Calculations on the monoclinic SbAsSe3(113) surface [P2_1/m, No. 11] (terminated by Se over SbAsSe, Se and Se) with r²SCAN+rVV10 yield an outward relaxation of surface Se atoms relative to the slab center of -0.07 Å.

With r²SCAN + SOC, we obtain for mobile electrons in monoclinic RbCuPdSe5 [P2_1/m, No. 11] (remark: The undoped crystal's own electrons and holes change the coefficient by 10 μV/K or more up to 10¹⁸ per cm³ at 900 K, and the second set's often at heavier doping and lower temperature too. Those values hang on the gap, and on giving electrons and holes the same relaxation time. r2SCAN usually makes a gap too narrow. HSE06 gives these bands a gap of 1.75 eV) a Seebeck coefficient S at T = 900 K and doping concentration 1e+18 cm⁻³ of -520 uV/K, a Seebeck coefficient S at T = 900 K and doping concentration 1e+19 cm⁻³ of -510 uV/K, a Seebeck coefficient S at T = 900 K and doping concentration 1e+20 cm⁻³ of -317 uV/K and a Seebeck coefficient S at T = 900 K and doping concentration 1e+21 cm⁻³ of -140 uV/K.

With r2SCAN, we obtain for monoclinic Rh5CuIn6 [P2/m, No. 10] an elastic tensor component C11 of 243 GPa, an elastic tensor component C12 of 133 GPa, an elastic tensor component C13 of 91.9 GPa, an elastic tensor component C22 of 215 GPa, an elastic tensor component C23 of 127 GPa and an elastic tensor component C33 of 246 GPa.

With the learned potential PET-MAD, at its own relaxed structure and not DFT's, we obtain for monoclinic ScRu3Au [P2_1/c, No. 14] a MLIP-relaxed volume of 15.73 Å³ per atom, a formation energy from a machine learning potential at its own optimized geometries of -0.327 eV/atom and a MLIP energy above competing phases (MLIP-relaxed structures) of 70 meV/atom.

With AM05, we obtain for NaCl-type GaN (under biaxial strain of +4.5% in the (110) plane) a lowest optical phonon frequency at Γ (imaginary shown as negative) of -154.2 cm⁻¹.

Calculations on an iridium atom occupying a niobium lattice site (Ir_Nb) in monoclinic KNbO3 [Pm, No. 6] (on 1 of 6 sublattice sites) with PBEsol yield a cell spin magnetic moment of 2 Bohr magnetons and a maximum local spin moment of 0.824 Bohr magnetons.

With r2SCAN, we obtain for Na3B20 [Cmmm] a density of states at the Fermi level of 0.083 per eV per atom.

With r2SCAN, we obtain for NiSi [P6/mmm] a mean atomic volume of 12.6 Å³ per atom. Experiment gives NiSi (Pnma) a volume of 12.09 Å³/atom (diffraction).

With r²SCAN+rVV10, we obtain for the monoclinic Y2Bi2O(40-1) surface [C2/m, No. 12] a specific surface energy of 0.81 J/m².

Calculations on tetragonal ZrPd6Te [P4/mmm, No. 123] with r2SCAN yield an average Bader volume of Zr of 12.3 Å^3, an average Bader volume of Pd of 16.5 Å^3 and an average Bader volume of Te of 20.2 Å^3.

Calculations on triclinic La3Y5O12 [P1, No. 1] with r2SCAN (remark: signs depend on the cell's orientation) yield a second-order nonlinear coefficient d33 of 0.06 pm/V, a second-order nonlinear coefficient d31 of -0.02 pm/V, a second-order nonlinear coefficient d16 of -0.02 pm/V and a second-order nonlinear coefficient d32 of 0.02 pm/V.

With GW (G₀W₀@r²SCAN), we obtain for rhombohedral CuInF6 [R-3, No. 148] a quasi-particle pole strength at the valence band top of 0.71 and a QP renormalization factor Z_CBM of 0.67.

Calculations on orthorhombic FrYbMnSe3 [Cmcm, No. 63] with r²SCAN+rVV10 yield a magnetic moment at the Yb site of -0.56 Bohr magnetons and a magnetic moment at the Mn site of 4.08 Bohr magnetons.

Calculations on free holes in triclinic Na2Cd3(P2O7)2 [P-1, No. 2] with HSE06 + SOC (remark: The holes are so heavy that they may hop rather than move in bands, which the calculation assumes) yield a Seebeck coefficient S at T = 900 K and doping concentration 1e+18 cm⁻³ of 822 uV/K, a Seebeck coefficient S at T = 900 K and doping concentration 1e+19 cm⁻³ of 623 uV/K, a Seebeck coefficient S at T = 900 K and doping concentration 1e+20 cm⁻³ of 425 uV/K and a Seebeck coefficient S at T = 900 K and doping concentration 1e+21 cm⁻³ of 229 uV/K.

With HSE06, we obtain for Cr6Al2GaC3 [C2/m] a magnetic moment of 1.41 μ_B/atom.

Calculations on Cs5CaNi4F15 [P63/mmc] with r²SCAN+U yield a Cs 5p electron count per atom (filled states) of 6.0, a VBM-referenced center of mass of the occupied Cs 5p partial DOS of -5.43 eV, a Ni 3d electron count per atom (filled states) of 8.2, a VBM-referenced center of mass of the occupied Ni 3d partial DOS of -1.62 eV, a F 2p electron count per atom (filled states) of 5.8 and a VBM-referenced center of mass of the occupied F 2p partial DOS of -2.39 eV.